DFT results

* Al3 Mo1 Nb12 (Pmmm, no. 47), Hg substitutional on Al (site 1 of 2), 1 in 6: r2SCAN meta-GGA lattice constant a 5.192 Å, b-axis lattice constant 5.217 Å, c-axis lattice parameter 10.39 Å, average nearest-neighbor distance at the 12-coordinate dopant site 2.970 Å, change in average atomic volume 0.786 %
* Al2 Ga1 La5 (I4/mcm, no. 140): r2SCAN meta-GGA lattice constant a 8.659 Å, c-axis lattice parameter 12.81 Å
* C1 Ge9 (Imm2, no. 44): r2SCAN meta-GGA lattice constant a 3.860 Å, b-axis lattice constant 19.35 Å, c-axis lattice parameter 5.442 Å, D$_{calc}$ 5.438 g/cm^3, mean nearest-neighbor separation 2.276 Å, closest atom–atom distance 2.011 Å
* Au3 Cu5 (Cmmm, no. 65), +1.2% biaxial strain in the (001) plane: r2SCAN meta-GGA lattice constant a 7.565 Å, b-axis lattice constant 7.814 Å, c-axis lattice parameter 3.768 Å, D$_{calc}$ 13.55 g/cm^3, mean nearest-neighbor separation 2.646 Å, shortest Cu–neighbor distance in the first coordination shell 2.630 Å
* B2 TiCo (Pm$\bar{3}$m, no. 221): r2SCAN meta-GGA lattice constant a 2.988 Å, D$_{calc}$ 6.645 g/cm^3, mean nearest-neighbor separation 2.588 Å, average distance from Ti to its 8 nearest neighbors 2.588 Å [expt.: a = 2.994 Å (cubic)]
* Ba2AgZn7 (P-4m2): r2SCAN meta-GGA (remark: doubtful: the k-mesh, or the interpolation on it, may be too coarse) lattice constant a 4.533 Å, c-axis lattice parameter 10.82 Å
* Br2 Cl2 I2 Rb2 Te1 (C2/m, no. 12), -1.5% uniaxial strain along [010]: HSE06 hybrid DFT lattice constant a 11.00 Å, b-axis lattice constant 11.15 Å, c-axis lattice parameter 7.850 Å, D$_{calc}$ 3.684 g/cm^3, mean nearest-neighbor separation 2.860 Å, shortest I–neighbor distance in the first coordination shell 2.928 Å
* L12 NbRu$_{3}$, Ni substitutional on Nb, 1 in 8: r2SCAN meta-GGA lattice constant a 3.856 Å, average nearest-neighbor distance at the 12-coordinate dopant site 2.642 Å, change in average atomic volume -1.186 %
* Br5 Cl1 O6 Os3 (Fmm2, no. 42), +1% uniaxial strain along [100]: r²SCAN+D3(BJ) lattice constant a 5.299 Å, b-axis lattice constant 15.62 Å, c-axis lattice parameter 14.84 Å, D$_{calc}$ 5.955 g/cm^3, mean nearest-neighbor separation 2.102 Å, shortest O–neighbor distance in the first coordination shell 1.856 Å
* S3 Se2 Zn5 (C2, no. 5): r2SCAN meta-GGA lattice constant a 12.29 Å, b-axis lattice constant 5.498 Å, c-axis lattice parameter 8.692 Å, D$_{calc}$ 4.644 g/cm^3, mean nearest-neighbor separation 2.358 Å, lattice angle β of the conventional cell 135.0 °
* ZrP2O6F2 (P-3m1): r²SCAN+D3(BJ) lattice constant a 5.460 Å, c-axis lattice parameter 5.701 Å, D$_{calc}$ 3.240 g/cm^3, mean nearest-neighbor separation 1.564 Å
* Ag1 Li1 Mo1 O4 (I$\bar{4}$, no. 82): r2SCAN meta-GGA lattice constant a 5.078 Å, c-axis lattice parameter 8.511 Å, D$_{calc}$ 4.157 g/cm^3, mean nearest-neighbor separation 1.878 Å
* Ga1 Mg1 (P$\bar{6}$m2, no. 187): r2SCAN meta-GGA lattice constant a 3.156 Å, c-axis lattice parameter 4.456 Å, D$_{calc}$ 4.062 g/cm^3, mean nearest-neighbor separation 2.878 Å
* Ta4FeP (P4/mcc): r2SCAN meta-GGA lattice constant a 6.077 Å, c-axis lattice parameter 5.064 Å [expt.: a = 6.101, c = 5.006 Å (Nb4CoSi type, X-ray diffraction)]
* Rh3Ga (Fmmm): r2SCAN meta-GGA lattice constant a 5.445 Å, b-axis lattice constant 5.443 Å, c-axis lattice parameter 7.418 Å, D$_{calc}$ 11.44 g/cm^3, mean nearest-neighbor separation 2.673 Å, average distance from Ga to its 12 nearest neighbors 2.689 Å
* Ba3 Ge4 (Immm, no. 71), at 3 GPa: r2SCAN meta-GGA lattice constant a 4.191 Å, b-axis lattice constant 4.962 Å, c-axis lattice parameter 19.23 Å, D$_{calc}$ 5.836 g/cm^3, mean nearest-neighbor separation 2.899 Å, shortest Ge–neighbor distance in the first coordination shell 2.519 Å
* Ni1 Rh1 (I4$_{1}$/amd, no. 141): DFT (PBEsol) lattice constant a 3.603 Å, c-axis lattice parameter 7.392 Å, D$_{calc}$ 11.19 g/cm^3, mean nearest-neighbor separation 2.547 Å, closest atom–atom distance 2.547 Å
* Mo1 Se1 Te1, sheet: r2SCAN meta-GGA lattice constant a 3.439 Å, mean nearest-neighbor separation 2.605 Å, vertical height h between the lowest and highest atoms 3.450 Å
* Hf2 O8 Ti1 W1 (Cmm2, no. 35): r2SCAN meta-GGA lattice constant a 6.684 Å, b-axis lattice constant 6.752 Å, c-axis lattice parameter 6.248 Å, D$_{calc}$ 8.442 g/cm^3, mean nearest-neighbor separation 2.006 Å, closest atom–atom distance 1.973 Å
* B1 In2 N1 P2 (Cm, no. 8): r2SCAN meta-GGA lattice constant a 11.85 Å, b-axis lattice constant 3.601 Å, c-axis lattice parameter 5.295 Å, D$_{calc}$ 5.119 g/cm^3, mean nearest-neighbor separation 1.935 Å, lattice angle β of the conventional cell 114.7 °
* Co1 Cu1 Pt2 (C2/m, no. 12): r2SCAN meta-GGA lattice constant a 4.686 Å, b-axis lattice constant 2.705 Å, c-axis lattice parameter 8.689 Å, D$_{calc}$ 15.72 g/cm^3, mean nearest-neighbor separation 2.637 Å, average distance from Cu to its 12 nearest neighbors 2.685 Å
* Ba1 O9 Si3 Ti1 (P$\bar{6}$c2, no. 188): HSE06+D3 lattice constant a 6.600 Å, c-axis lattice parameter 9.732 Å [expt.: a = 6.64, c = 9.754 Å (benitoite, low-pressure hexagonal, single crystal, 294 K, single-crystal X-ray diffraction)]
* Ge5 Si7 Sn4 (Cm, no. 8), Pb substitutional on Si (site 1 of 7), 1 in 14: r2SCAN meta-GGA lattice constant a 28.07 Å, b-axis lattice constant 4.104 Å, c-axis lattice parameter 7.155 Å, average nearest-neighbor distance at the 4-coordinate dopant site 2.697 Å, change in average atomic volume 2.369 %
* CuAl$_{2}$O$_{4}$ spinel: vdW-DF2 lattice constant a 8.276 Å [expt.: a = 8.076 Å (powder XRD)]